In the lab, F6HfV (Fm-3m) shows a volume of 16.25 Å³/atom (diffraction). MACE-MPA-0 (machine-learned potential) predicts that cubic F6HfV in Fm-3m has a volume of 17.3 Å³ per atom.

r2SCAN gives orthorhombic Ag3La2Mg5 in Cmc21 an electrons outside the atoms per formula unit of 0.13.

mBEEF gives Mo2GaC MAX phase in P63/mmc a density of states within about 0.2 eV of the Fermi level of 0.533 states/eV per atom.

PET-OMAD-S+D3(BJ) (machine-learned potential) gives monoclinic GaIn5Se6 in Cm (+2% biaxial strain in the (001) plane, other dimensions held) an energy relative to the unstrained cell of 6.192 meV/atom and a mean in-plane stress, positive in tension of 1.794 GPa.

r2SCAN gives orthorhombic CoGe2Mg2Ni in Ibam a states at the Fermi level of 0.44 per eV per atom.

r2SCAN with spin–orbit coupling predicts that Heusler AlAu2Mn has an orbital moments (spins along a, Au) of 0.017 μB and an orbital moments (spins along a, Mn) of -0.012 μB.

r2SCAN predicts that a monoclinic LiMg5N12Sn5V(032) slab in Pc (remark: may be polar) has a surface energy of 1.72 J/m².

r2SCAN predicts that orthorhombic As2HLiSr3 in Pnma (at 600 K) has a lattice thermal conductivity within one 100 nm grain (a) of 1.1 W/(m K), a lattice thermal conductivity within one 100 nm grain (b) of 1.3 W/(m K) and a lattice thermal conductivity within one 100 nm grain (c) of 0.77 W/(m K).

r2SCAN with spin–orbit coupling gives monoclinic F6InPdRb in C2 a valence spin splitting of 0.00 meV and a conduction spin splitting of 2 meV.

RPBE predicts that C40 vanadium disilicide in P6422 has a net magnetic moment of 0.00 μB per atom.

r2SCAN predicts that orthorhombic Hf3Ru4Sn in Pmmm has an absorption of a small sphere in water (400 to 700 nm) of 8.8 μm²/μm³ and an absorption of a small sphere in water (700 to 1350 nm) of 3.5 μm²/μm³.

r2SCAN predicts that In2AlP3 in I-4m2 has an elastic constant (C11) of 137 GPa, an elastic constant (C12) of 32.5 GPa, an elastic constant (C13) of 58.0 GPa, an elastic constant (C33) of 109 GPa, an elastic constant (C44) of 50.8 GPa and an elastic constant (C66) of 26.2 GPa.

r2SCAN+rVV10 gives triclinic C16H48Si8 in P-1 a formation energy of -0.19 eV per atom.

HSE06 with spin–orbit coupling predicts that electrons in NbO(PO4) in P4/n has a Seebeck coefficient at 300 K (doping 1e+18 per cm³) of -688 μV/K, a Seebeck coefficient at 300 K (doping 1e+19 per cm³) of -490 μV/K, a Seebeck coefficient at 300 K (doping 1e+20 per cm³) of -295 μV/K and a Seebeck coefficient at 300 K (doping 1e+21 per cm³) of -128 μV/K.

r2SCAN predicts that ScPt in Cmcm has a mean Bader charge (Sc) of 1.67 e and a mean Bader charge (Pt) of -1.67 e.

r2SCAN gives tetragonal EuFe4KP4 in P4/mmm a states at the Fermi level of 0.72 per eV per atom.

AK13 predicts that monoclinic AgI4Rb2Tl in P2/m has a mean electronic relative permittivity of 3.028 and a long-wavelength refractive index (mean over directions) of 1.740.

r2SCAN gives tetragonal Cu2GaHf2 in P4/mbm a resistivity times mean free path along worst axis of 26.8 ×10⁻¹⁶ Ω m².

r2SCAN predicts that a zircon-type gadolinium vanadate(100) slab has a surface energy of 0.62 J/m².

r2SCAN predicts that monoclinic As4Mn3Re in Pm has a largest atomic moment of 3.77 μB, a magnetisation of 0.87 T, a size of the spin polarisation at Fermi level of 72 % and a lead of parallel spins over the best other order of 36 meV per magnetic atom.

r2SCAN+DMFT at 600 K with a fixed double counting gives orthorhombic Co5FeGa6 in Immm a magnetic ions' share of the states at the poorer edge of the gap by DMFT, taken as 0 if there is no gap or a wide band sets it of 0.00 %.

PBEsol gives an orthorhombic ordered InP0.5As0.5(010) slab in Pmc21 (21.9 Å film) a calculated smallest direct gap of 0.434 eV.

r2SCAN predicts that tetragonal MgTi2 in I4/mmm has a wavelength (dip in reflectance) of 620 nm and a reflectance (dip in reflectance) of 58 %.

r2SCAN+rVV10 predicts that MoSTe/ZrS2 bilayer (remark: unreliable, as it has next to no gap) has a binding energy of 16.48 meV/Å², a spacing of 3.597 Å and an interface dipole of -0.576 eV.

r2SCAN predicts that V2CP MAX phase in P63/mmc has a highest phonon frequency of 665 cm-1, a mean phonon frequency of 371 cm-1, a Debye temperature of the mean phonon frequency of 711 K, a widest phonon gap of 116 cm-1, a zero point energy of 68.9 meV/atom and an isochoric specific heat at 298 K of 0.524 J/(g K).

MACE-MPA-0 (machine-learned potential) gives tetragonal GeO4V in I-4 (remark: doubtful: it relaxed to a cell whose proportions differ from the given one's by over 8%) an elastic constant C44 of 7.34 GPa, a Poisson's ratio (Hill average) of 0.269, a longitudinal speed of sound in a polycrystal of 3.577 km/s, a transverse speed of sound in a polycrystal of 2.011 km/s and an elastic Debye temperature of 243.3 K.

r2SCAN+U+rVV10 shifted to the HSE06 gap predicts that triclinic Cl6In2KTi in P-1 has a refractive index at 589 nm (at 39° from a) of 1.97, a refractive index at 589 nm (at 6° from c) of 2.01 and a refractive index at 589 nm (at 23° from b) of 2.03.

HSE06 predicts that monoclinic Cd6S3SeTe2 in C2 (+2.4% shear strain between [100] and [010]) has a lowest optical phonon at the zone centre (negative if imaginary) of 39.84 cm⁻¹.

AM05 gives MgCo2AsP in I4mm a density of states within about 0.2 eV of the Fermi level of 0.628 states/eV per atom.

r2SCAN gives MgZn5S6 in C222 (-2% uniaxial strain along [001]) an onset of strong absorption (10 per μm) of 4.279 eV, a reflectance at 589 nm of 17.21 %, a refractive index at 589 nm of 2.418, an extinction coefficient at 589 nm of 0.000, a refractive index at 193 nm of 3.060 and an extinction coefficient at 193 nm of 2.115.

r2SCAN+U gives monoclinic CaNpO8P2 in C2 a magnetisation of 0.23 T.

r2SCAN predicts that tetragonal Cu2GdO4 in I41/a has a mean Bader basin volume (Gd) of 13.7 Å³, a mean Bader basin volume (Cu) of 9.3 Å³ and a mean Bader basin volume (O) of 11.4 Å³.